{"formula": "NbCr2 (MgCu2 type, Fd-3m, Z = 8)", "source": "experimental", "cell volume V [Å³]": 340.9}
{"formula": "H5C4SBrN2 (Pca21, 52 atoms per cell, 293 K, diffraction)", "source": "experimental", "cell volume V [Å³]": 685.3}